r2SCAN run on orthorhombic Sm2ZrS5 (Pnma) finished: mean onsite force constant of the samarium atoms = 123 N/m, mean onsite force constant of the zirconium atoms = 187 N/m, mean onsite force constant of the sulfur atoms = 121 N/m
HSE06 with spin–orbit coupling run on GaSb/In0.1875Ga0.8125As0.25Sb0.75 (substrate: GaSb(001)) finished: conduction band offset of In0.1875Ga0.8125As0.25Sb0.75 with respect to GaSb = -0.339 eV, valence band offset of GaSb with respect to In0.1875Ga0.8125As0.25Sb0.75 = 0.0632 eV, calculated energy gap of GaSb = 0.589 eV, calculated energy gap of In0.1875Ga0.8125As0.25Sb0.75 = 0.313 eV
r2SCAN run on Ti2Sn2O7 (C2/m) finished: lowest zone-centre optic mode frequency (negative when imaginary) = 80.49 cm^-1
r²SCAN+rVV10 run on rhombohedral TlAgGa2Cl8 (R-3) finished: electron density-of-states effective mass = 1.5 m_e, effective conduction band density of states (300 K) = 4.8e+19 cm^-3, spacing of the two lowest CBs = 0.69 eV, mh = 8.5 m_e, DOS effective mass m*_DOS (holes) = 12 m_e, effective valence band density of states (300 K) = 9.8e+20 cm^-3
PET-OMat-S (machine-learned potential) run on Ba2Al7Sn (P-4m2) finished: elastic constant C44 = 36.74 GPa, Poisson's ratio (Hill) = 0.270, polycrystalline P-wave velocity = 4.638 km s⁻¹, transverse sound velocity vt of the polycrystalline aggregate = 2.603 km s⁻¹, θD from elastic constants = 295.6 K
r2SCAN run on orthorhombic TiMnIrPt (Pmmm) finished: density of states within about 0.2 eV of the Fermi energy = 0.419 states/eV per atom, ⟨vF⟩ = 4.445 10⁵ m/s, spin polarization P close to the Fermi level = -62.94 %, highest spin moment of any atom = 3.875 μ_B
r2SCAN run on SrTiInSi2 (P4/mbm) finished: mass per unit volume = 4.95 g/cm³, E_hull (compound itself excluded from the hull) = 271 meV per atom, E_coh per atom = 4.00 eV/atom, electronic DOS g(EF) = 0.46 per eV per atom
HSE06 run on chalcopyrite AgGaTe2 finished: V/N = 30.9 Å^3/atom [measured: volume 29.51 Å³/atom (diffraction)]
r2SCAN run on amorphous Ta64Ca16Fe11Au9 (remark: a learned potential made the glass; the alloy has partly unmixed) finished: harmonic heat capacity at 100 K = 0.129 kJ/(kg K), harmonic heat capacity at 150 K = 0.149 kJ/(kg K), harmonic heat capacity at 200 K = 0.158 kJ/(kg K), harmonic heat capacity at 250 K = 0.163 kJ/(kg K), harmonic heat capacity at 300 K = 0.165 kJ/(kg K), harmonic heat capacity at 400 K = 0.168 kJ/(kg K)
r2SCAN run on hexagonal LaNiCu4 (P-6m2) finished: median phonon energy weighted by contribution to the resistivity at 77 K = 12 meV
HSE06 with spin–orbit coupling run on Ag2BeSnSe4 (I-4), holes finished: (S²σ/τ)_max at T = 300 K subject to abs(S) ≥ 100 μV/K = 10 ×10¹⁰ W/(m K² s)
r²SCAN+rVV10 with HSE06 band edges run on β-W(111) contact on triclinic Fe3Al2Si3(001) (remark: this method failed a lab check: a barrier's change between two metals on one substrate) finished: Schottky barrier height for electrons = 0.812 eV, Schottky barrier height for holes = 0.193 eV
r2SCAN run on trigonal YSiS (P3m1) finished: V/N = 20.9 Å^3/atom
r2SCAN run on monoclinic BaCuBiS3 (P2_1/m), uniaxially strained by -0.75% along [010] finished: lattice parameter a = 8.745 Å, b-axis length = 4.026 Å, unit-cell parameter c = 8.883 Å, mass per unit volume = 5.551 g/cm³, mean NN distance = 2.647 Å, shortest center-to-vertex distance in the S coordination polyhedron = 2.368 Å
HSE06 run on TlInS2-III (P63/mmc) finished: calculated Eg (direct) = 2.02 eV, calculated band-gap energy (incl. SOC) = 0.75 eV [measured: TlInS2 (monoclinic layered, C2/c): smallest direct gap 2.28 eV (300 K, optical measurements), band gap 2.23 eV (300 K, optical measurements)]
r²SCAN+rVV10 run on monoclinic Ba8PdN2 (C2/m) finished: nitrogen electric field gradient (Vzz) = -0.69 ×10²¹ V/m², N quadrupolar asymmetry parameter ηQ = 0.75, magnitude of the N quadrupole coupling constant = 0.340 MHz, highest N NQR frequency = 0.319 MHz
r2SCAN run on Zr4AgZn5 (P4/mmm) finished: imaginary part of the interband dielectric function at 3 eV = 16, imaginary part of the interband dielectric function at 5 eV = 6.7
PET-OMAD-S (machine-learned potential) run on monoclinic K4HClBr2 (P2/m) finished: V/N = 31.2 Å^3/atom
PBEsol run on monoclinic ScO2 (C2/m) finished: lowest zone-centre optic mode frequency (negative when imaginary) = 194.0 cm^-1, mean phonon thermal conductivity κph at a temperature of 300 K = 22.91 W/m·K, mean phonon thermal conductivity κph at 300 K, excluding phonon-isotope scattering = 22.93 W/m·K
SevenNet-0 (machine-learned potential) run on trigonal K3H2F (P-3m1) finished: B0 = 24 GPa
r²SCAN+U run on orthorhombic UMoO5 (Pcca), at 600 kelvin finished: 50% quantile of the κL-weighted phonon frequency distribution for a 100 nm grain size = 86 cm^-1, 90% quantile of the κL-weighted phonon frequency distribution for a 100 nm grain size = 485 cm^-1
r²SCAN with spin–orbit coupling run on cubic AcAs (Fm-3m) finished: spin-orbit splitting energy Δ0 of the valence band = 0.44 eV, hole-band spin splitting = 0.00 meV, spin-splitting coefficient αVB = 0.00 eV Å, conduction-band spin splitting Δc = 0.00 meV, CB spin-splitting coefficient α = 0.00 eV Å
r²SCAN+rVV10 run on triclinic KOsH2Br8 (P-1) finished: number of electrons in occupied 4p states per Br atom = 5.3, Br 4p-band center vs. VBM (occupied states) = -1.93 eV
r2SCAN run on Ni15PdSb4 (P4/mmm) finished: first-neighbor distance r(Ni–Ni) = 2.55 Å, shortest Ni–Pd bond length = 2.55 Å, shortest Ni–Sb bond length = 2.56 Å